1. Ga$_2$PSb (space group No. 8): PET-OMAD-S (machine-learned potential) average volume per atom 24.0 Å³ per atom
2. ZrTiSi4 (space group F222): PET-OMat-S (machine-learned potential) average volume per atom 15.5 Å³ per atom
3. CsAu2P (space group R-3m): r²SCAN+rVV10 average volume per atom 33.5 Å³ per atom
4. PbP2O7 (space group P21): r²SCAN+rVV10 average volume per atom 13.8 Å³ per atom
5. barium rhenium nitride Ba$_3$ReN$_3$ (space group No. 176): r²SCAN+rVV10 average volume per atom 23.4 Å³ per atom
6. SnSiO$_4$ (space group No. 82), ε_[001] = -3.6%, uniaxial: DFT (r2SCAN) average volume per atom 17.7 Å³ per atom
7. sodium barium nickel silicide Na$_2$BaNiSi$_3$ (space group No. 63): r²SCAN+rVV10 average volume per atom 23.6 Å³ per atom
8. Na-Li-In compound NaLiIn$_5$ (space group No. 123): DFT (r2SCAN) average volume per atom 24.3 Å³ per atom
9. Cu2CrSe4 (space group I-42m): DFT (PBE) average volume per atom 24.4 Å³ per atom
10. rock-salt ZrN (space group Fm-3m), +3.6% biaxial strain in the (001) plane: PET-OMAD-S (machine-learned potential) average volume per atom 12.5 Å³ per atom; vs experiment: unstrained ZrN (Fm-3m): volume = 11.99 Å³/atom (diffraction)
11. copper(II) sulfide (space group No. 166): r²SCAN+rVV10 average volume per atom 17.0 Å³ per atom; vs experiment: CuS (P63/mmc): volume = 17.01 Å³/atom (diffraction)
12. 1T-tin disulfide, biaxially strained by -0.75% in the (0001) plane: r²SCAN+rVV10 average volume per atom 22.8 Å³ per atom